Computed values

Within DFT-r2SCAN, Sc3Ni3Zn (space group Cmcm) is found to have an E_above_hull of 23 meV per atom, a cohesive energy of 4.39 eV per atom, a D(E_F) of 0.56 per eV per atom, a γ_band of 9.31 mJ/(mol K²) and a density ρ of 5.60 g/cm^3.

Ti4SnSe8 (space group R-3m) was studied in DFT-r2SCAN, where its E_above_hull equals 29 meV per atom, its cohesive energy equals 4.42 eV per atom, its D(E_F) equals 0.49 per eV per atom, its γ_band equals 15.1 mJ/(mol K²), its density ρ equals 4.91 g/cm^3 and its ΔE_f with SOC equals -1.166 eV per atom.

Within DFT-r2SCAN, AgSb (space group P1̄) is found to have an E_above_hull of 121 meV per atom, a cohesive energy of 2.59 eV per atom, a D(E_F) of 0.33 per eV per atom, a γ_band of 1.56 mJ/(mol K²), a density ρ of 7.92 g/cm^3 and a ΔE_f with SOC of 0.123 eV per atom.

AgLaO₂ (space group P6₃/mmc) was studied in DFT-r2SCAN, where its phonon entropy S_ph(50 K) equals 20.0 J/(mol K), its phonon entropy S_ph(100 K) equals 46.4 J/(mol K), its phonon entropy S_ph(200 K) equals 90.0 J/(mol K), its phonon entropy S_ph(298 K) equals 122.0 J/(mol K), its phonon entropy S_ph(600 K) equals 186.4 J/(mol K) and its phonon entropy S_ph(1000 K) equals 236.0 J/(mol K).

Within PBEsol+DMFT, layered perovskite MoSr₂O₄ (space group I4/mmm) is found to have a linear specific heat coefficient γ of 12.250 mJ/(mol K²). When it is measured, the Sommerfeld coefficient is 11.97 mJ/(mol K²) (below 10 K, by heat-pulse calorimetry, on a polycrystal).

HfZrCo2Zn (space group Imm2) (+0.75% uniaxial strain along [010]) was studied in PBEsol+DMFT, where its linear specific heat coefficient γ equals 12.030 mJ/(mol K²).

Within r²SCAN+U, TiMnBi₂O₆ (space group R3) is found to have a phonon entropy S_ph(50 K) of 27 J/(mol K), a phonon entropy S_ph(100 K) of 75 J/(mol K), a phonon entropy S_ph(200 K) of 168 J/(mol K), a phonon entropy S_ph(298 K) of 243 J/(mol K), a phonon entropy S_ph(600 K) of 400 J/(mol K) and a phonon entropy S_ph(1000 K) of 523 J/(mol K).

ZrHfN₂ (space group R3̄m) was studied in r²SCAN, harmonic, at constant volume, where its r2SCAN harmonic phonon heat capacity at 298 K equals 79.2 J/(mol K).

CuAg₃F₈ (space group C222) was studied in DFT-r2SCAN, where its E_above_hull equals 90 meV per atom, its cohesive energy equals 3.00 eV per atom, its D(E_F) equals 0.20 per eV per atom, its γ_band equals 5.6 mJ/(mol K²) and its density ρ equals 4.71 g/cm^3.

Pt₃NiSi₄ (space group P2₁/m) was studied in DFT-r2SCAN, where its E_above_hull equals 5 meV per atom, its cohesive energy equals 5.68 eV per atom, its D(E_F) equals 0.25 per eV per atom, its γ_band equals 4.72 mJ/(mol K²), its density ρ equals 10.97 g/cm^3 and its ΔE_f with SOC equals -0.618 eV per atom.

CrTa (space group P6₃/mmc) was studied in DFT-r2SCAN, where its E_above_hull equals 104 meV per atom, its cohesive energy equals 5.62 eV per atom, its D(E_F) equals 0.61 per eV per atom, its γ_band equals 2.86 mJ/(mol K²), its density ρ equals 12.89 g/cm^3 and its ΔE_f with SOC equals 0.091 eV per atom.

Ba3YIn2O6 (space group P-3m1) was studied in DFT-r2SCAN, where its E_above_hull equals 57 meV per atom, its cohesive energy equals 5.23 eV per atom, its D(E_F) equals 0.23 per eV per atom, its γ_band equals 6.6 mJ/(mol K²) and its density ρ equals 5.92 g/cm^3.

Within PBEsol+DMFT, Co₄MgCa (space group F4̄3m) is found to have a linear specific heat coefficient γ of 124.50 mJ/(mol K²).

Ni₂SrSb₂ (space group P3̄m1) was studied in PBEsol+DMFT, where its linear specific heat coefficient γ equals 8.420 mJ/(mol K²).

Within DFT-r2SCAN, stannite SnBeCu₂S₄ is found to have a heat capacity at 50 K and constant volume of 45.6 J/(mol K), a heat capacity at 100 K and constant volume of 95.2 J/(mol K), a heat capacity at 200 K and constant volume of 152.0 J/(mol K), a heat capacity at 298 K and constant volume of 174.4 J/(mol K), a heat capacity at 600 K and constant volume of 192.8 J/(mol K) and a heat capacity at 1000 K and constant volume of 196.8 J/(mol K).

IrNiY (space group Imma) was studied in DFT-r2SCAN, where its E_above_hull equals 0.0 meV per atom, its cohesive energy equals 5.97 eV per atom, its D(E_F) equals 0.80 per eV per atom, its γ_band equals 5.67 mJ/(mol K²), its density ρ equals 11.46 g/cm^3 and its ΔE_f with SOC equals -0.676 eV per atom.

Within DFT-r2SCAN, AuSn₄ with nickel occupying 1 out of 4 gold sites and aluminum occupying 5 out of 16 tin sites (remark: it fails the test of stability) is found to have a volume change on formation from the elements of 2.47 %, a heat of formation (ΔH_form) of -0.0859 eV/atom and an energy relative to competing phases of 0.16 eV/atom.

In2Se5 (space group I4/m) was studied in DFT-r2SCAN, where its entropy at 298.15 K equals 289.45 J/(mol K).

Within PBEsol+DMFT, NiAg2Al3 (space group P3m1) is found to have a linear specific heat coefficient γ of 5.922 mJ/(mol K²).

Within DFT-r2SCAN, AgCa₂Ge₂ (space group P4/mbm) is found to have an E_above_hull of 88 meV per atom, a cohesive energy of 3.49 eV per atom, a D(E_F) of 0.42 per eV per atom, a γ_band of 4.90 mJ/(mol K²) and a density ρ of 4.82 g/cm^3.

Within r²SCAN+U, MnSiB₂O₆ (space group R3̄) is found to have a heat capacity at 50 K and constant volume of 9 J/(mol K), a heat capacity at 100 K and constant volume of 39 J/(mol K), a heat capacity at 200 K and constant volume of 99 J/(mol K), a heat capacity at 298 K and constant volume of 142 J/(mol K), a heat capacity at 600 K and constant volume of 205 J/(mol K) and a heat capacity at 1000 K and constant volume of 231 J/(mol K).

Within DFT-r2SCAN, GaCuSe₂ (space group P3m1) is found to have an E_above_hull of 92 meV per atom, a cohesive energy of 3.43 eV per atom, a D(E_F) of 0.14 per eV per atom, a γ_band of 1.32 mJ/(mol K²) and a density ρ of 5.47 g/cm^3. As measured, GaCuSe2 (I-42d) has a cohesive energy of 3.456 eV per atom (heat of atomization). As measured, GaCuSe2 (chalcopyrite, I-42d) has a density of 5.56 g/cm³.

β-Ca₂SiO₄ (space group P2₁/c) was studied in a learned potential, harmonic, at constant volume, without any electrons' part, on a structure that the potential relaxed and DFT didn't, where its constant-volume heat capacity C_V at 298 K (MLIP, harmonic approximation) equals 125.3 J/(mol K). In experiments on Ca2SiO4 (P21/c), the heat capacity is 128.8 J/(mol K) (β (larnite), 298 K).

NiSc₃N (space group Cmcm) was studied in DFT-r2SCAN, where its E_above_hull equals 90 meV per atom, its cohesive energy equals 5.30 eV per atom, its D(E_F) equals 0.64 per eV per atom, its γ_band equals 7.55 mJ/(mol K²) and its density ρ equals 4.36 g/cm^3.